DFT results

Compound	Space group	System	Functional	Remark	Maximum zone-center phonon frequency (no LO-TO splitting) [cm-1]	experiment
LiBiSe2	P3m1, No. 156	-	DFT-r2SCAN	without LO-TO splitting	321	-
L12 LaTl3	Pm-3m, No. 221	-	DFT-PBEsol	without LO-TO splitting	115	-
TiTaN	P3m1, No. 156	-	DFT-PBEsol	without LO-TO splitting	579	-
ErScO3	Pnma, No. 62	-	DFT-r2SCAN	without LO-TO splitting	673	-
NaAs3F10	P6_3, No. 173	-	DFT-r2SCAN	without LO-TO splitting	668	-
Cs2RbAlF6	Fm-3m	-	DFT-r2SCAN	without LO-TO splitting	561	-
InGaAlP3	P3m1, No. 156	uniaxial [0001] strain of +0.8%	DFT-PBEsol	without LO-TO splitting	430	-
fluorite-type LaH2	Fm-3m, No. 225	(001) plane strained biaxially by +2%	DFT-PBE	without LO-TO splitting	927	-
CaF2-type PtGa2	-	+1.12% shear deformation between [110] and [001]	PET-OMat-S (machine-learned potential)	without LO-TO splitting	151	-
CaAlSiH	P3m1, No. 156	-	PET-OMAD-S (machine-learned potential)	without LO-TO splitting	1191	-
hexagonal diamond Si	P6_3/mmc, No. 194	-	PET-MAD-S 1.6 (machine-learned potential)	without LO-TO splitting	508	highest zone-centre phonon 516 cm⁻¹ (4-layer polytype, powder, Raman at room temperature)
BaPbP2S6	Pc, No. 7	-	DFT-r2SCAN	without LO-TO splitting	596	-
TiMoN2	P-3m1, No. 164	-	DFT-PBEsol	without LO-TO splitting	622	-
AuPdIn	F-43m, No. 216	-	PET-MAD-S 1.6 (machine-learned potential)	without LO-TO splitting	155	-
LiIrGa2	Fm-3m	at 6 GPa	PET-OMAD-S (machine-learned potential)	without LO-TO splitting	394	-
NaYS2	R-3m, No. 166	using the NaInS2 cell parameters	PET-OMAD-S (machine-learned potential)	without LO-TO splitting	292	unstrained NaYS2 (R-3m): highest zone-centre phonon 279 cm⁻¹ (powder, Raman)
Sr2LuTaO6	P21/c	-	DFT-r2SCAN	without LO-TO splitting	812	-
L12 YPt3	Pm-3m, No. 221	+2% (001) biaxial strain, out-of-plane dimension fixed	DFT-r2SCAN	without LO-TO splitting	181	-
hcp Re	P6_3/mmc, No. 194	at 2 GPa	EAM (force field)	without LO-TO splitting	251	-
hcp Hf	P63/mmc	+2.25% shear strain between [1-100] and [11-20]	DFT-PBEsol	without LO-TO splitting	105	-
PtAgCu2	I-4m2, No. 119	-	EAM (force field)	without LO-TO splitting	225	-
monteponite (CdO)	-	(111) plane strained biaxially by -1.5%	PBE+D3(BJ)	without LO-TO splitting	268	unstrained CdO (rocksalt, Fm-3m): highest zone-centre phonon 262 cm⁻¹ (infrared measurements)
double perovskite Ba2LuTaO6	-	-	DFT-r2SCAN	without LO-TO splitting	825	-
NbVB	P3m1	-	DFT-PBEsol	without LO-TO splitting	637	-